Computed values

Task: estimate the r²SCAN and r²SCAN+rVV10 result for TlNb2PS10 [Pc].
Answer: wavenumber of the highest-lying longitudinal polar phonon 627 cm^-1

Task: estimate the r²SCAN result for AgMg$_3$Sr [#11] (remark: elastically unstable).
Answer: mass density 3.41 g/cm^3

Task: estimate the r²SCAN+rVV10 result for Bi$_2$Cu$_2$InO$_4$Te$_2$ [#139].
Answer: Te 5s partial density of states at the Fermi level per eV per Te atom 0.015 and Te 5p partial density of states at the Fermi level per eV per Te atom 0.55

Task: estimate the r²SCAN result for AuBa$_2$Ga [#11].
Answer: average net Bader charge per Ba atom 1.12 e, average net Bader charge per Au atom -1.40 e and average net Bader charge per Ga atom -0.84 e

Task: estimate the r²SCAN + spin-orbit coupling result for electrons in the conduction band of I$_2$O$_8$RbV [#2] (remark: The electrons are so heavy that they may hop rather than move in bands, which the calculation assumes).
Answer: largest ratio of power factor to scattering time at 300 K 5.4 ×10¹⁰ W/(m K² s), largest ratio of power factor to scattering time at 600 K 5.6 ×10¹⁰ W/(m K² s) and largest ratio of power factor to scattering time at 900 K 5.0 ×10¹⁰ W/(m K² s)

Task: estimate the r²SCAN result for Co$_4$Fe$_5$Ge (100) [#65].
Answer: work function Φ 4.80 eV

Task: estimate the r²SCAN+rVV10 result for KPbTaSe4 [P21/m].
Answer: electron occupation of the 4p subshell per selenium atom 4.6 and occupied Se 4p band center relative to the valence band maximum -1.73 eV

Q: What does LDA give for a sheet of Hf2PtSe4Te2 [Cm] (2 layers) (remark: doubtful)?
A: The surface electron affinity is 4.81 eV.

Q: What does r²SCAN give for CoS$_6$Zr$_3$ [#148]?
A: The ρλ product along the least favorable axis is 106 ×10⁻¹⁶ Ω m² and the spin polarization of the current is -12 %.

Q: What does r²SCAN give for Cr$_6$MgP$_4$ [#187]?
A: The plasma frequency is 1.57 eV, the rms electron group velocity at E$_F$ is 1.58 ×10⁵ m/s, the resistivity–mean free path product (ρλ) is 35.8 ×10⁻¹⁶ Ω m², the smallest principal plasma frequency is 1.04 eV, the maximum plasma energy ħω_p is 2.28 eV and the ρ$_{0λ}$ along the best axis is 19.4 ×10⁻¹⁶ Ω m².

Q: What does r²SCAN give for CuRh$_5$Zn$_6$ [#71]?
A: The interband ε$_2$ at 3 eV is 9.8 and the interband ε$_2$ at 5 eV is 5.6.

Q: What does r²SCAN give for O$_8$P$_2$PaRa [#15]?
A: The absolute local spin moment on Pa including SOC is 0.76 Bohr magnetons.

Task: estimate the r²SCAN+rVV10 result for a hexagonal BeO(10$\bar{1}$0)/rhombohedral KLuS$_2$(10$\bar{1}$4) stack.
Answer: work of separation (WoS) 1.22 J/m^2, minimum atom–atom distance between film and substrate 2.23 Å and interface dipole 0.849 eV

Q: What does r²SCAN with HSE06 band edges give for the point defect Va$_{N}$ in GaLa$_2$N$_3$ [#15] (4e site (0, 0.6, 0.25)) (remark: further charges may be stable)?
A: The free-to-bound emission linewidth at 300 K (electron capture in charge state +3) is 0.51 eV.

Task: estimate the r²SCAN+rVV10 result for C17H13NO [P-1].
Answer: energy above the convex hull 187 meV/atom, cohesive energy 5.32 eV/atom and mass density 1.40 g/cm^3

Q: What does HSE06 give for the point defect Al$_{i}$ in Al$_3$GaN$_4$ [#31]?
A: The (0/-) CTL above the VBM is 4.61 eV and the (0/-) CTL below the CBM is 0.35 eV.

Task: estimate the r²SCAN result for Cd$_3$Mg$_2$S$_2$Se$_4$Zn [#1].
Answer: E$_{form}$ -1.05 eV/atom

Q: What does r²SCAN+rVV10 give for In$_{30.5}$Zn$_{11.9}$O$_{57.6}$ glass (remark: a learned potential made the glass)?
A: The ρ is 6.61 g/cm^3.

Q: What does r²SCAN with HSE06 band edges give for the point defect F$_{O}$ in AlIn$_3$O$_6$ [#148] (18f lattice site located at 0.02, 0.2, 0.4) (remark: further charges may be stable)?
A: The (+/0) CTL above the VBM is 3.31 eV and the (+/0) CTL below the CBM is 0.03 eV.

Q: What does r²SCAN give for FeGeRh$_4$Zn$_2$ [#123]?
A: The net magnetization is 0.57 μB per atom.

Q: What does r²SCAN+rVV10 give for C6S4I4 [P-1]?
A: The energy above the convex hull is 459 meV/atom, the cohesive energy is 4.14 eV/atom, the mass density is 3.50 g/cm^3 and the energy of formation including the spin-orbit interaction is 0.463 eV/atom.

Task: estimate the r²SCAN result for HgAl4As4S [R3m].
Answer: average volume per atom 23.4 Å^3/atom

Q: What does r²SCAN with HSE06 band edges give for crystalline Mo/a-ZrO$_2$ (remark: a learned potential made the glass; doubtful)?
A: The p-type Schottky barrier is 3.899 eV.

Q: What does r²SCAN give for PbPd$_2$Sm$_2$ [#127]?
A: The wavelength of the dip in reflectivity is 530 nm and the reflectance at the dip minimum is 46 %.

Q: What does r²SCAN+rVV10 with HSE06 band edges give for I-42d AgAlSe2(101) on Pm-3m KMgF3(110)?
A: The E$_v$(AgAlSe$_2$) - E$_v$(KMgF$_3$) is 5.25 eV and the E$_c$(AgAlSe$_2$) - E$_c$(KMgF$_3$) is -2.24 eV.

Q: What does HSE06 give for a configurationally random alloy of CuAl(Te$_{0.375}$Se$_{0.625}$)$_2$ [#122]?
A: The computed band-gap energy (incl. SOC) is 1.96 eV and the computed bowing parameter b of the energy gap is 1.18 eV.

Task: estimate the r²SCAN+rVV10 shifted to the HSE06 gap result for FrCdP [P4/nmm].
Answer: ordinary refractive index at 589 nm 3.35 and n$_c$(589 nm) 3.25

Task: estimate the r²SCAN + spin-orbit coupling result for holes in the valence band of BCu2GaSe4 [I-4].
Answer: thermoelectric power (TEP) at 300 K with doping of 1e+18 per cubic centimetre 512 μV/K, thermoelectric power (TEP) at 300 K with doping of 1e+19 per cubic centimetre 321 μV/K, thermoelectric power (TEP) at 300 K with doping of 1e+20 per cubic centimetre 166 μV/K and thermoelectric power (TEP) at 300 K with doping of 1e+21 per cubic centimetre 71 μV/K

Q: What does r²SCAN give for Ag2ZnF5 [Cmcm]?
A: The plasma frequency is 1.45 eV, the rms electron group velocity at E$_F$ is 2.37 ×10⁵ m/s, the resistivity–mean free path product (ρλ) is 55.2 ×10⁻¹⁶ Ω m², the smallest principal plasma frequency is 0.11 eV, the maximum plasma energy ħω_p is 2.50 eV and the ρ$_{0λ}$ along the best axis is 18.6 ×10⁻¹⁶ Ω m².

Task: estimate the r²SCAN+U result for Ag$_2$MnO$_6$Pu [#2].
Answer: energy above the convex hull 175 meV/atom and mass density 8.24 g/cm^3

Q: What does optB88-vdW give for Fe$_4$LaSb$_{12}$ [#204]?
A: The compression modulus is 86 GPa.
Measurements on it find a bulk modulus of 88.9 GPa (polycrystal, experimental value quoted from Recknagel et al.).

Q: What does r²SCAN+rVV10 and r²SCAN give for Cs$_2$H$_{12}$N$_6$Sn [#147]?
A: The Fröhlich α (electrons) is 2.11, the electron polaron binding energy is 78 meV, the polaronic electron mass is 0.56 mₑ, the hole–LO-phonon Fröhlich coupling α$_h$ is 5.99 and the average energy of the polar longitudinal-optic modes is 36 meV.